Calculated properties

Ta2CrCo (Fm-3m), on the lattice of Ta2CrRu by LDA → DOS near EF (about ±0.2 eV) 0.854 states/eV per atom, mean Fermi velocity ⟨vF⟩ 2.951 10⁵ m/s, spin polarisation near the Fermi level 29.36 %, largest single-site spin moment (m_max) 0.836 μ_B
silver nickel tin sulfide (Ag2NiSnS4) (Fmm2) by HSE (remark: doubtful) → calculated bandgap 1.36 eV
Ca-Mn-Sn compound CaMnSn (P4/nmm), 119Sn nuclear gamma resonance (NGR) spectrum by r²SCAN → Sn Mössbauer isomer shift with respect to CaSnO3 or SnO2 1.74 mm/s, quadrupole splitting (QS) at the Sn site -0.15 mm/s, electric field gradient Vzz at Sn 1.83 ×10²¹ V/m², quadrupole asymmetry parameter for tin 0.00
Sr2CoO3Cl (P2_1/m) by r2SCAN+U → largest sphere-integrated spin magnetic moment 2.78 μ_B; vs lab value: Sr2CoO3Cl (P4/nmm): ordered moment 2.82 μB (for Co, 3 K, neutron powder diffraction)
La4Se3O4 (Amm2) by HSE → calculated bandgap 2.06 eV; vs lab value: band gap 1.9 eV (powder, diffuse reflectance)
In0.125Ga0.875As0.6875Sb0.3125/Al0.6875Ga0.3125As0.75Sb0.25 heterostructure (substrate: InP(001)) by HSE06 + SOC → conduction band offset ΔEc (positive if lower in In0.125Ga0.875As0.6875Sb0.3125) 0.556 eV, valence band offset ΔEv (positive if lower in Al0.6875Ga0.3125As0.75Sb0.25) 0.349 eV, calculated energy gap of In0.125Ga0.875As0.6875Sb0.3125 0.592 eV, calculated energy gap of Al0.6875Ga0.3125As0.75Sb0.25 1.497 eV
niobium phosphide (Nb2P5) (Pnma), (101) facet, a half-occupied layer of P termination above P, Nb, a half-occupied layer of P and Nb by r²SCAN → work function φ 5.21 eV
Cc Ga2Se3(010) on I-42d ZnGeAs2(110) by r2SCAN+rVV10 with HSE06 band edges → valence band offset ΔEv (positive if lower in ZnGeAs2) -1.12 eV, conduction band offset ΔEc (positive if lower in ZnGeAs2) -0.08 eV
Ru-Rh-Pt compound Ru2Rh3Pt (Cmcm) by r²SCAN → nearest-neighbour bond length d(Ru–Rh) 2.65 Å, Pt–Pt nearest-neighbor distance 2.70 Å
Rh-Pd-Au compound RhPd2Au (R-3m) by r²SCAN → Js 0.38 T, spin polarisation P(EF) -57 %
titanium niobium oxide (Ti3NbO8) (C2/m) by r2SCAN+U → mean atoms-in-molecules (AIM) basin volume for Ti 7.2 Å³, mean atoms-in-molecules (AIM) basin volume for Nb 8.9 Å³, mean atoms-in-molecules (AIM) basin volume for O 12.5 Å³
TaSiTe (P4/nmm), sheet, 1 layer by rVV10 → cleaving energy 0.52 J/m²
Ag3AsS2Te2 (C2) by GGA-PBEsol (remark: without LO-TO splitting) → highest phonon wavenumber at q = 0 (without LO–TO splitting) 329 cm-1
Li2Ga2TiGeO8 (P212121), interstitial H by r2SCAN, against HSE06's band edges → donor ionization energy ΔED from the conduction band edge 1.31 eV, depth of the deepest CTL from the closest band edge 1.31 eV, defect formation energy of the +1 hydrogen interstitial at the valence band edge with respect to gaseous H2 -2.29 eV
lanthanum chromium oxide (La2CrO6) (C2/c) by r²SCAN → Raman shift of the strongest line 922 cm-1, percentage share of the strongest Raman line in the spectrum's area 39, Raman efficiency of the strongest peak 1500 ×10⁻⁹ per cm per sr, Raman scattering efficiency integrated over the whole spectrum 3800 ×10⁻⁹ per cm per sr, average electronic dielectric constant 4.56
BaPdCuGa2 (P4/nmm) by r²SCAN → spectral width of the indefinite-permittivity range 0.00 eV, ⟨ε2^inter⟩ (800–2500 nm) 39